Simulation summary

Compound, Symmetry, Case, Functional, Remark, Result, lab value
Li5NCl2, R-3m, at 300 kelvin, DFT-r2SCAN, -, lattice thermal conductivity κ_L in the a direction 2.7 W m-1 K-1; phonon thermal conductivity along b 2.7 W m-1 K-1; c-axis phonon thermal conductivity k_ph 1.8 W m-1 K-1, -
gadolinium indium oxide (Gd3InO6), R-3, -, derived from displacements and Berry phases for the dielectric response (r2SCAN), -, lowest IR-active phonon frequency 186 cm^-1, -
TiMoPt4Ag2 intermetallic, P-4m2, -, SevenNet-0 (machine-learned potential), -, lowest zone-center optical phonon frequency (negative if imaginary) 59.79 cm^-1, -
K2CaIBr3, Cm, -, DFT-PBEsol, -, mean atomic volume 34.0 Å^3/atom, -
beta-MgMoO4, C2/m, at 300 K, DFT-r2SCAN, -, median group speed of heat-conducting phonon modes 2.8 km s⁻¹, -
CuSbSe3, Cmc21, -, r2SCAN+rVV10, -, 3d orbital population per Cu atom (occupied states) 9.6; mean energy of the filled copper 3d states measured from the Fermi level -2.60 eV; 5s orbital population per Sb atom (occupied states) 1.7; mean energy of the filled antimony 5s states measured from the Fermi level -9.44 eV; 5p orbital population per Sb atom (occupied states) 2.5; 4p orbital population per Se atom (occupied states) 4.5, -
calcium nickel iridium oxide (Ca2NiIrO6), P21/c, (010)-oriented surface, DFT-r2SCAN, -, surface energy per unit area 1.24 J m⁻², -
Nb2AuGa intermetallic, P4/mmm, -, DFT-r2SCAN, -, 4d orbital population per Nb atom (occupied states) 4.3; mean energy of the filled niobium 4d states measured from the Fermi level -2.13 eV; 5d orbital population per Au atom (occupied states) 9.4; mean energy of the filled gold 5d states measured from the Fermi level -5.39 eV; 4s orbital population per Ga atom (occupied states) 1.1; mean energy of the filled gallium 4s states measured from the Fermi level -7.17 eV, -
amorphous Sn0.36In0.35Zr0.17Zn0.12O1.7, -, -, r2SCAN+rVV10, a learned potential made the glass, high-frequency relative permittivity (ε_∞) 4.37; ε_s 16.3, -
calcium palladium fluoride (CaPdF4), I4/mcm, "(001)-oriented surface, terminated by half a layer of Pd, with 2 F beneath", DFT-r2SCAN, -, surface energy per unit area 0.54 J m⁻², -
calcium aluminum phosphide (Ca4AlP), P2/c, -, DFT-r2SCAN, -, bandwidth of hyperbolic dispersion 0.00 eV; avg. Im ε_inter for λ from 800 to 2500 nm 15, -
Ca4AsI5, C2/m, -, r2SCAN+rVV10, -, mean Bader charge on calcium atoms 1.49 e; mean Bader charge on arsenic atoms -2.03 e; mean Bader charge on iodine atoms -0.78 e, -
La2BiO2, I4/mmm, -, DFT-r2SCAN, -, V_zz(La) 5.15 ×10²¹ V/m²; (V_xx − V_yy)/V_zz at the La site 0.00; La NQCC (absolute value) 25.7 MHz; highest La NQR frequency 5.50 MHz; V_zz(Bi) -78.8 ×10²¹ V/m²; (V_xx − V_yy)/V_zz at the Bi site 0.00, -
chromium molybdenum oxide (CrMoO4), Cmm2, -, DFT-r2SCAN, -, mean atomic volume 10.4 Å^3/atom, -
monoclinic tungsten trioxide, P21/c, "Sn substituting for W (site 1 of 2), 1 of 8 replaced", HISS, -, calculated energy separation between the highest filled and lowest empty states 1.043 eV, -
ordered ScAs0.5Sb0.5, P63/mmc, -, LDA (VWN), -, DOS near E_F (about ±0.2 eV) 0.253 states/eV per atom, -
La3Ge2Si2, C2/m, -, DFT-r2SCAN, -, elastic constant C46 -5.5 GPa, -
copper(II) selenide, P63mc, -, DFT-r2SCAN, -, "optical dielectric constant (real part, 633 nm) -6.0; absorptive part ε_2 of the complex permittivity for 633 nm light 1.5", -
barium platinum zinc silicide (BaPtZn2Si), I4mm, with the lattice vectors of BaPtZn2Ge, BLYP, -, calculated E_g 0.00 eV, -
MgTa6C3S6, C2/m, -, DFT-r2SCAN, -, bare plasma frequency ω_pl 4.14 eV; root-mean-square Fermi velocity 6.76 ×10⁵ m/s; ρ_0λ product 20.2 ×10⁻¹⁶ Ω m²; minimum plasma energy ħω_p 1.05 eV; ħω_p (max) 5.01 eV; ρλ along the most favorable axis 13.8 ×10⁻¹⁶ Ω m², -
C6H18N2O10Te2V2, P21/c, -, r2SCAN+U+rVV10 shifted to the HSE06 gap, -, RI (long-wavelength limit) 1.87; electronic contribution to the dielectric constant 3.51; index of refraction at 589 nm 1.92; birefringence Δn at long wavelengths 0.072; 589 nm birefringence 0.088; Abbe number V_d 26, -
C6H8N2O2, P21/c, pressurized to 2 GPa, HSE06+D3(BJ), -, mean atomic volume 7.8 Å^3/atom, "C6H8N2O2 (P21/c) at ambient pressure: volume = 9.31 Å³/atom (293 K, diffraction)"
MnFe2Ga3 intermetallic, Cmmm, -, DFT-r2SCAN, -, d ln M/d ln V 0.71; bulk modulus B 127 GPa, -
Cs3InBi2 intermetallic, Ibam, -, r2SCAN+rVV10, -, m*_DOS (electrons) 0.14 m₀; effective DOS N_c (T = 300 K) 1.3e+18 per cm³; energy offset of the second conduction band from the first 0.80 eV; effective mass (holes) 1.5 m₀; hole DOS effective mass 2.4 m₀; effective density of states at the valence band edge at 300 K 9.3e+19 per cm³, -
Fe3Pt5, Ibam, -, DFT-r2SCAN, -, mean atomic volume 14.4 Å^3/atom, -
ZnVSF5(010), P-1, "S-terminated, with 2 F beneath", DFT-r2SCAN, -, vacuum work function 5.19 eV, -
Hg5Cu intermetallic, P4/mmm, -, TM, -, DOS near E_F (about ±0.2 eV) 0.346 states/eV per atom, -
LaAu3Al2 intermetallic, Cmcm, -, DFT-r2SCAN, -, mean Bader charge on lanthanum atoms 1.69 e; mean Bader charge on gold atoms -1.80 e; mean Bader charge on aluminum atoms 1.85 e, -
AgPd(SO4)2, P-1, -, r2SCAN shifted to the HSE06 gap, -, "n (λ = 589 nm, E at 41° to b) 2.18; real part of the refractive index at 589 nm with the electric field 9° off the a axis 2.32; n(589 nm) at 22° from c 2.43", -
LiBaInO3, P21/m, -, DFT-r2SCAN, -, energy above the convex hull 7 meV atom⁻¹; cohesive energy per atom 4.65 eV per atom; crystallographic density D_x 5.99 g/cm^3, -
NiCu3 intermetallic, P-6m2, -, DFT-r2SCAN, -, d ln M/d ln V 3.33; bulk modulus B 176 GPa, -
trivanadium tetrasulfide, C2/m, -, DFT-HSE06, not the ground state, net spin moment 0.30 Bohr magnetons per atom, -